{"compound": "cubic ZrC(100) on a rhombohedral Ba3W2O9(11-20) substrate", "method": "r2SCAN+rVV10", "minimum distance across the interface d_min [Å]": 2.40, "interface dipole [eV]": 1.54}
{"compound": "N11 Si6 Y3", "space_group": "P4bm", "system": "holes", "method": "HSE06 + SOC", "Seebeck coefficient (1e+18 cm⁻³ doping, 300 K) [μV K⁻¹]": 568, "Seebeck coefficient (1e+19 cm⁻³ doping, 300 K) [μV K⁻¹]": 371, "Seebeck coefficient (1e+20 cm⁻³ doping, 300 K) [μV K⁻¹]": 185, "Seebeck coefficient (1e+21 cm⁻³ doping, 300 K) [μV K⁻¹]": 51}
{"compound": "TiAl (titanium monoaluminide)", "space_group": "I41/amd", "method": "r2SCAN", "shear modulus μ [GPa]": 48.2, "Young modulus [GPa]": 128, "Poisson ratio (ν)": 0.32, "mass density [g/cc]": 3.83, "hydrostatic bulk modulus [GPa]": 120, "universal anisotropy": 31, "expt.": "TiAl (P4/mmm): Young's modulus = 176 GPa (polycrystal, 298 K, stoichiometric binary), density = 3.91 g/cm³; TiAl (γ, P4/mmm): shear modulus = 75.7 GPa (298 K), Poisson's ratio = 0.238, bulk modulus = 111 GPa"}
{"compound": "CrH16C8O2Br2", "space_group": "P-1", "system": "(010) facet, terminated by half a plane of H, with half a plane of H and HC beneath", "method": "r2SCAN+rVV10", "γ_surf [J m⁻²]": 0.16}
{"compound": "ZrGeTe3", "space_group": "Pnma", "method": "r2SCAN+rVV10", "incompressibility [GPa]": 22}
{"compound": "Ba1 C2 Fe1 O6", "space_group": "P-1", "method": "r2SCAN+U", "11 component of the elastic stiffness tensor in Voigt notation [GPa]": 169, "12 component of the elastic stiffness tensor in Voigt notation [GPa]": 80.7, "13 component of the elastic stiffness tensor in Voigt notation [GPa]": 55.1, "22 component of the elastic stiffness tensor in Voigt notation [GPa]": 155, "23 component of the elastic stiffness tensor in Voigt notation [GPa]": 45.9, "33 component of the elastic stiffness tensor in Voigt notation [GPa]": 69.3}
{"compound": "Mn1 O6 Sc2 V1", "space_group": "P1", "system": "T = 600 K", "method": "r2SCAN+U", "cubic-to-harmonic force ratio in percent at classical thermal displacements": 23, "Γ_4ph as a percentage of Γ_total for heat-carrying phonons": 9, "wave-like tunneling share of κ_L in percent": 20}
{"compound": "AgCrS2 (silver chromium disulfide)", "space_group": "R3m", "method": "HSE06", "theoretical smallest valence-to-conduction band separation at the same k-point [eV]": 2.57}
{"compound": "α-phosphorus(V) nitride", "space_group": "C2/c", "system": "Vac_N defect, 8f site at (0.13, 0.36, 0.19)", "method": "r2SCAN with HSE06 band edges", "remark": "further charges may be stable", "(+/0) CTL above the VBM [eV]": 1.83, "(+/0) CTL below the CBM [eV]": 3.23, "(0/−) CTL above the VBM [eV]": 2.54, "(0/−) CTL below the CBM [eV]": 2.51, "(−/2−) CTL above the VBM [eV]": 4.16, "(−/2−) CTL below the CBM [eV]": 0.90}
{"compound": "LaPt2Zn2", "space_group": "P4/mmm", "method": "r2SCAN", "shear modulus μ [GPa]": 32.9, "Young modulus [GPa]": 90.5, "Poisson ratio (ν)": 0.37, "mass density [g/cc]": 11.2, "hydrostatic bulk modulus [GPa]": 119, "universal anisotropy": 1.5}
{"compound": "Sc5 Te3", "space_group": "P63/mcm", "method": "r2SCAN", "11 component of the elastic stiffness tensor in Voigt notation [GPa]": 126, "12 component of the elastic stiffness tensor in Voigt notation [GPa]": 68.3, "13 component of the elastic stiffness tensor in Voigt notation [GPa]": 32.7, "33 component of the elastic stiffness tensor in Voigt notation [GPa]": 150, "44 component of the elastic stiffness tensor in Voigt notation [GPa]": 22.6}
{"compound": "B1 F1 H2 Mg3 O5", "space_group": "P21/m", "method": "the RPA on the volume (on r2SCAN's orbitals)", "equilibrium volume V_0 within the random phase approximation (RPA) [Å³/atom]": 8.98}
{"compound": "tetragonal MoSi2(001) on a cubic InP(110) substrate", "method": "r2SCAN+rVV10", "remark": "this method failed a lab check: work of separation", "work of separation [J m⁻²]": 1.41}
{"compound": "ordered Mg0.2Cd0.8S", "space_group": "R3m", "system": "mobile electrons", "method": "HSE06 + SOC", "Seebeck coefficient (1e+18 cm⁻³ doping, 300 K) [μV K⁻¹]": -286, "Seebeck coefficient (1e+19 cm⁻³ doping, 300 K) [μV K⁻¹]": -116, "Seebeck coefficient (1e+20 cm⁻³ doping, 300 K) [μV K⁻¹]": -29}
{"compound": "Co1 Ge1 Sm1", "space_group": "P4/nmm", "method": "N12", "average DOS within approximately ±0.4 eV of the Fermi level [states/eV per atom]": 2.437, "DOS spin polarization near E_F [%]": 69.59, "maximum atom-resolved spin moment [μ_B]": 5.538}
{"compound": "Ca2RhZn", "space_group": "Amm2", "method": "r2SCAN", "unscreened free-carrier plasma energy ħω_p [eV]": 3.77, "smallest eigenvalue of the unscreened plasma frequency tensor [eV]": 2.98, "lowest bulk plasmon energy [eV]": 6.38, "LSPR quality factor −ε′/ε″ (λ = 633 nm)": 0.37, "total solar absorptance of an opaque surface [%]": 42, "visible light transmission (VLT) through a 10 nm film [%]": 33}
{"compound": "Ag3 Co2 Ni3", "space_group": "Amm2", "method": "PBEsol+DMFT", "highest long-lived on-site d-electron moment in the paramagnetic (PM) phase [μ_B]": 1.247, "highest instantaneous on-site magnetic moment of the d electrons [μ_B]": 1.728, "mass enhancement m*/m": 3.099}
{"compound": "VBO3 (vanadium(III) borate)", "space_group": "P21/m", "method": "r2SCAN+U", "44 component of the elastic stiffness tensor in Voigt notation [GPa]": 182, "55 component of the elastic stiffness tensor in Voigt notation [GPa]": 39.2, "66 component of the elastic stiffness tensor in Voigt notation [GPa]": 36.7, "15 component of the elastic stiffness tensor in Voigt notation [GPa]": 2.5, "25 component of the elastic stiffness tensor in Voigt notation [GPa]": 0.2, "35 component of the elastic stiffness tensor in Voigt notation [GPa]": 4.7}
{"compound": "RbSb2", "space_group": "C2/m", "system": "C on Sb's site, site 4i at 0.1 0 0.61", "method": "r2SCAN+rVV10 with HSE06 band edges", "unpaired electron number in the q = +1 state": 0.00, "unpaired electron number in the q = 0 state": 1, "unpaired electron number in the q = -1 state": 0.00}
{"compound": "Pu2 Se3 Th1", "space_group": "C2/m", "method": "r2SCAN+rVV10", "Fermi-level density of states g(E_F) in the presence of SOC [per eV per atom]": 0.54}
{"compound": "Mn2Au5", "space_group": "C2/m", "method": "r2SCAN", "volume [Å³/atom]": 16.8, "expt.": "volume = 16.67 Å³/atom (diffraction)"}
{"compound": "Mn10 N8 Ni1", "space_group": "C2/m", "method": "r2SCAN", "max. atomic-sphere spin moment m_s [μ_B]": 3.32}
{"compound": "BaGdCuO2(BO3)", "space_group": "P4bm", "method": "r2SCAN shifted to the HSE06 gap", "ordinary index n_o at 589 nm (E ⊥ c)": 2.23, "refractive index along the c axis at 589 nm": 1.87}
{"compound": "As2 Cl2 Cs5", "space_group": "Cmce", "method": "r2SCAN+rVV10", "conduction-band effective mass [m0]": 2.10}